Measured properties

Experiments find that CdRe2H8C2S2N4O8 (P21/c, 54 atoms per cell, 292 K, diffraction) has a unit cell volume of 704.8 Å³.
Experiments find that CoRh2S4 (spinel, Fd-3m, 56 atoms per cell) has a unit cell volume of 941.2 Å³.
Experiments find that ZrFe2 (C36, P63/mmc, Z = 8) has a unit cell volume of 344.1 Å³.
Experiment gives NaC4O2N11H6 (C2/c, 96 atoms per cell, 296 K, diffraction) a unit cell volume of 1030 Å³.
Experiment gives Zr3V3O (Fd-3m, 112 atoms per cell, diffraction) a unit cell volume of 1803 Å³.
Experiments find that Tl2O (R-3m, hexagonal axes, Z = 6, diffraction) has a unit cell volume of 405.1 Å³.
Experiment gives LiCaGe2 (Pnma, Z = 4, diffraction) a unit cell volume of 341.6 Å³.
Experiment gives CuAl2O4 (spinel, Fd-3m, 56 atoms per cell) a unit cell volume of 526.3 Å³.
Experiments find that InH9C3 (R-3, hexagonal axes, 234 atoms per cell, 100 K, diffraction) has a unit cell volume of 2743 Å³.
Experiments find that Y3InC (Pm-3m, Z = 1, single crystal, single-crystal diffraction) has a unit cell volume of 117.8 Å³.
Experiments find that Tl2O (R-3m, hexagonal axes, 18 atoms per cell, diffraction) has a unit cell volume of 405.1 Å³.
Experiment gives PrCu2Ge2 (CeAl2Ga2 type, I4/mmm, Z = 2) a unit cell volume of 176.1 Å³.
Experiments find that NaYSe2 (α-NaFeO2 type, R-3m, Z = 3, hexagonal axes) has a unit cell volume of 305.8 Å³.
Experiments find that YPbAu (F-43m, Z = 4, quoted from the structure study of Marazza et al.) has a unit cell volume of 304.7 Å³.
Experiment gives GaSe (P63/mmc, Z = 4) a unit cell volume of 193.6 Å³.
Experiment gives CeSnPd (Pna21, 12 atoms per cell, diffraction) a unit cell volume of 282.4 Å³.
Experiments find that CaAs2O6 (P-31m, Z = 1, powder X-ray diffraction) has a unit cell volume of 102.5 Å³.
Experiments find that GdFSO4 (Pnma, 28 atoms per cell, single crystal, single-crystal structure determination) has a unit cell volume of 380.9 Å³.